{"formula": "CsRbAsP2", "sg": "Fmmm", "xc": "r2SCAN", "heat of formation [eV/atom]": -0.57}
{"formula": "monoclinic cesium trichlorostannate", "xc": "the Bethe-Salpeter equation (on r2SCAN's bands)", "total oscillator strength of the lowest bright exciton [per nm³]": 2.73, "singlet–triplet exchange splitting of the lowest exciton [meV]": 452.8, "lowest bright exciton oscillator strength for optimally polarised light [per nm³]": 8.2, "Bethe-Salpeter binding energy Eb of the first singlet exciton [eV]": 0.688, "energy of the first bright exciton relative to the lowest singlet exciton [meV]": 0.000, "offset above S1 of the lowest singlet exciton that is not optically dark [meV]": 0.000}
{"formula": "rhombohedral B₃O₆Tm", "sg": "R3, rhombohedral", "xc": "PBE", "heat of formation [eV/atom]": -2.64}
{"formula": "B2 RuAl", "sg": "Pm-3m", "case": "-1.5% biaxial strain in the (111) plane", "measured": "unstrained RuAl (Pm-3m): resistivity 14.3 μΩ cm (polycrystal, 300 K, van der Pauw)", "xc": "PBEsol", "ρ(300 K) [μΩ·cm]": 6.4}
{"formula": "tetragonal BaHK₃Te₂", "sg": "I4mm, tetragonal", "xc": "DD-r2SCANH with spin-orbit coupling", "DD-r2SCANH minimum direct gap minus fundamental gap [eV]": 0.00}
{"formula": "NaCa2Fe2O5", "sg": "C2", "xc": "PBE+U", "maximum local moment m_max [μB]": 3.90, "net magnetization [T]": 0.00, "energy of the lowest non-ferromagnetic order relative to the ferromagnetic state [meV per magnetic atom]": -13}
{"formula": "C", "sg": "Fd-3m", "case": "+0.8% biaxial strain in the (001) plane", "xc": "RPBE", "E_strained − E_unstrained [meV/atom]": 2.077, "mean in-plane stress σ∥ (positive = tensile) [GPa]": 8.757}
{"formula": "olivine-type Mg₂Se₄Si", "xc": "r2SCANh", "heat of formation [eV/atom]": -1.12}
{"formula": "HfTa4VO3", "sg": "Pmn21", "xc": "PBE", "net magnetic moment μ [μB/atom]": 0.00}
{"formula": "cubic BaFe₄O₇Y", "xc": "r2SCAN", "crystallographic density Dx [g/cm³]": 5.16, "signed distance to the hull of all other phases (positive above) [meV/atom]": 120, "cohesive energy (E_coh) [eV/atom]": 5.56, "electronic density of states at the Fermi level N(EF) [per eV per atom]": 0.24}
{"formula": "hexagonal LiSn", "sg": "P6₂, hexagonal", "xc": "r2SCAN", "net magnetic moment μ [μB/atom]": 0.00}
{"formula": "orthorhombic CeCo₂Ni₂Si", "sg": "Cmmm, orthorhombic", "xc": "r2SCAN", "heat of formation [eV/atom]": -0.40}
{"formula": "cubic BaCl2", "sg": "Fm-3m", "xc": "r2SCAN", "ion-clamped dielectric constant (r²SCAN)": 2.78}
{"formula": "cubic NaPZn", "sg": "F4̄3m, cubic", "xc": "PBE", "crystallographic density Dx [g/cm³]": 3.42, "signed distance to the hull of all other phases (positive above) [meV/atom]": 176, "cohesive energy (E_coh) [eV/atom]": 2.16}
{"formula": "trigonal B₂NP", "sg": "P3m1, trigonal", "case": "-0.75% isotropic strain within the (0001) plane", "xc": "PBEsol", "theoretical band gap [eV]": 0.00}
{"formula": "orthorhombic ClCu₅O₈Y", "sg": "Immm, orthorhombic", "xc": "r2SCAN", "maximum local moment m_max [μB]": 0.47, "net magnetization [T]": 0.00, "unsigned degree of spin polarisation at EF [%]": 0.0, "energy of the lowest non-ferromagnetic order relative to the ferromagnetic state [meV per magnetic atom]": -7}